Simulation summary

| compound | space group | case | method | remark | result | expt. |
|---|---|---|---|---|---|---|
| Ag3 Ir1 Y4(110) | P4/mmm | d_slab = 4.9 Å | DFT (r2SCAN) | - | density of states within about 0.2 eV of the Fermi level 0.766 states/eV per atom | - |
| Zr3C2 | P-3m1 | - | TM | - | density of states within about 0.2 eV of the Fermi level 0.496 states/eV per atom | - |
| Hf2 N1 Ti1 V1 | P4/mmm | - | DFT-PBEsol | - | density of states within about 0.2 eV of the Fermi level 0.873 states/eV per atom; shear modulus (Hill average) 99.82 GPa; Young's modulus (Hill average) 252.1 GPa; elastic constant C11 317.4 GPa; elastic constant C12 95.71 GPa; elastic constant C13 117.1 GPa | - |
| LaPtGaO6 | P312 | - | optB88-vdW | - | density of states within about 0.2 eV of the Fermi level 0.886 states/eV per atom | - |
| Hf1 N2 W2 | Immm | - | HISS+SOC | - | density of states within about 0.2 eV of the Fermi level 0.233 states/eV per atom | - |
| FeB-type titanium monosilicide | Pnma | (100)-plane biaxial strain: +1.6% | DFT-PBEsol | - | density of states within about 0.2 eV of the Fermi level 0.308 states/eV per atom; energy relative to the unstrained cell 6.817 meV/atom; mean in-plane stress, positive in tension 4.568 GPa | - |
| In2 N1 | P6_3mc | lattice parameters set to Sc2N values | mBEEF | - | density of states within about 0.2 eV of the Fermi level 0.215 states/eV per atom | - |
| Ge1 Hf1 Ta1(100) | I4/mmm | d_slab = 7.7 Å | WC | - | density of states within about 0.2 eV of the Fermi level 1.006 states/eV per atom | - |
| Ga5 Hf3 | Pmmm | - | BLYP | - | density of states within about 0.2 eV of the Fermi level 0.520 states/eV per atom | - |
| D019 Fe3Ga | - | - | GAM | - | density of states within about 0.2 eV of the Fermi level 1.000 states/eV per atom; spin polarisation near the Fermi level -62.36 %; largest spin moment on one atom 2.659 μB | Fe3Ga (Fm-3m): ordered moment 1.7 μB (for Fe) |
| O4 V1 W1(001) | P-42_1m | d_slab = 11.1 Å | DFT (r2SCAN) | - | density of states within about 0.2 eV of the Fermi level 0.112 states/eV per atom; spin polarisation near the Fermi level 67.25 % | - |
| La1 Rh2(10-10) | P6_3/mmc | d_slab = 4.6 Å | hybrid DFT (HSE06) | - | density of states within about 0.2 eV of the Fermi level 0.768 states/eV per atom | - |
| Ba1 O6 Rh2 | P-31m | - | hybrid DFT (HSE06) | - | density of states within about 0.2 eV of the Fermi level 0.094 states/eV per atom; shear modulus (Hill average) 35.83 GPa; Young's modulus (Hill average) 95.76 GPa; elastic constant C11 215.6 GPa; elastic constant C12 130.3 GPa; elastic constant C13 47.87 GPa | - |
| PtRh3 | P4/mmm | - | PBEsol+SOC | - | density of states within about 0.2 eV of the Fermi level 1.379 states/eV per atom; mean Fermi velocity 3.772 10⁵ m/s | - |
| CuO | P42/mmc | +4.5% biaxial strain in the (100) plane, other dimensions held | hybrid DFT (HSE06) | - | density of states within about 0.2 eV of the Fermi level 0.391 states/eV per atom; mean Fermi velocity 3.789 10⁵ m/s; energy relative to the unstrained cell 48.20 meV/atom; mean in-plane stress, positive in tension 13.90 GPa | - |
| Hg1 Sn1 Yb1 | P6_3mc | (0001)-plane biaxial strain: -1% | DFT (r2SCAN) | doubtful | density of states within about 0.2 eV of the Fermi level 0.424 states/eV per atom | - |